A sheet of BiSbTe3 (P2/m) (1 layer) was studied in hybrid DFT (HSE06), where its calculated band gap equals 1.17 eV.

Within hybrid DFT (HSE06), 2H-ScCuO2 is found to have a calculated band gap of 3.89 eV. Measurements on ScCuO2 (phase not stated) find an optical gap of 3.3 eV.

spinel Y2MgS4 (Fd-3m) was studied in hybrid DFT (HSE06), where its calculated band gap equals 2.78 eV. In experiments on Y2MgS4 (phase not stated), the band gap is 2.38 eV (monoclinic).

Sr2TaN3 (No. 15) was studied in DD-r²SCANH with spin-orbit coupling, where its calculated band gap equals 4.06 eV.

Na2SnSb2 (No. 122) was studied in G0W0 with spin-orbit coupling, where its calculated band gap equals 1.15 eV.

Within DFT (PBE), Ta4B3C (Cmcm) is found to have a calculated band gap of 0.00 eV.

MgZn2Be2Se5 (No. 1) was studied in r²SCANh, where its calculated band gap equals 3.68 eV.

TaI4Br (No. 59) was studied in hybrid DFT (HSE06), where its calculated band gap equals 2.27 eV.

NbI2Cl3 (P-1) was studied in hybrid DFT (HSE06), where its calculated band gap equals 2.00 eV.

DySCl (Pmmn) was studied in hybrid DFT (HSE06) (remark: 4f levels left out), where its calculated band gap equals 3.79 eV.

Within GW (G0W0@PBE), zinc-blende AlP (No. 216) (+3% biaxial strain in the (001) plane, other dimensions held) is found to have a calculated band gap of 2.21 eV. When unstrained AlP (zincblende, F-43m) is measured, the band gap is 2.45 eV (298 K, indirect).

antiperovskite K3AuO (-1% biaxial strain in the (001) plane) was studied in DFT (r2SCAN), where its calculated band gap equals 0.67 eV.

Within GW (G0W0@PBE), B3 BeS is found to have a calculated band gap of 4.56 eV. Experimentally, it has a band gap of 5.5 eV.

Within vdW-DF-cx, zinc-blende SiC (+1.5% uniaxial strain along [111]) is found to have a calculated band gap of 1.28 eV. Measurements on unstrained SiC (3C, F-43m) find a band gap of 2.36 eV (300 K).

LiTaO3 (R-3c) was studied in hybrid DFT (HSE06), where its calculated band gap equals 4.82 eV. As measured, LiTaO3 (R3c) has a band gap of 4.7 eV.

Ni2GaAl (No. 225) was studied in DFT (r2SCAN), where its calculated band gap equals 0.00 eV.

WReRuAl (No. 216) was studied in DFT (r2SCAN), where its calculated band gap equals 0.00 eV.

HAsOI2 (No. 2) was studied in hybrid DFT (HSE06), where its calculated band gap equals 2.95 eV.

LuMg2Rh (No. 63) was studied in DFT (r2SCAN), where its calculated band gap equals 0.00 eV.

Within hybrid DFT (HSE06), KBiO2 (No. 15) is found to have a calculated band gap of 2.61 eV.

Na4Cu4Se3S (P63/mmc) was studied in DD-r²SCANH with spin-orbit coupling, where its calculated band gap equals 1.44 eV.

Within DFT (r2SCAN), Sc2CN (P4/mmm) is found to have a calculated band gap of 0.00 eV.

Within vdW-DF-cx, A7 Sb (+2% biaxial strain in the (0001) plane) is found to have a calculated band gap of 0.00 eV. As measured, unstrained Sb (amorphous) has a band gap of 0.1 eV.

Within DFT (r2SCAN), sphalerite (ZnS) is found to have a calculated band gap of 2.79 eV. Measurements on it find a band gap of 3.68 eV (cubic, 298 K).

Within DFT (r2SCAN), Li4Re5N10 (Cm) is found to have a calculated band gap of 0.00 eV.

Within r²SCAN+D3(BJ), L12 Ag3Au is found to have a calculated band gap of 0.00 eV.

TaO2F (No. 152) was studied in DD-r²SCANH with spin-orbit coupling, where its calculated band gap equals 5.83 eV. Experimentally, TaO2F (Pm-3m) has an optical gap of 4.1 eV (powder, diffuse reflectance).

Within HSE06@PBE, InGa3O6 (No. 8) (-2.4% biaxial strain in the (100) plane, other dimensions held) is found to have a calculated band gap of 3.29 eV. Measurements on (In0.25Ga0.75)2O3 (alloy) find a band gap of 4.55 eV (film).

Within HSE06@PBE, InAlP2 (No. 156) is found to have a calculated band gap of 2.16 eV. In experiments on Al0.5In0.5P (alloy, F-43m), the smallest direct gap is 2.69 eV (film, 5 K).

Within DFT (r2SCAN), AlVO4 (No. 12) is found to have a calculated band gap of 2.72 eV.

Within DFT (r2SCAN), Cs3CuO3 (No. 44) is found to have a calculated band gap of 1.20 eV.

RbAuF4 (No. 12) was studied in hybrid DFT (HSE06), where its calculated band gap equals 4.89 eV.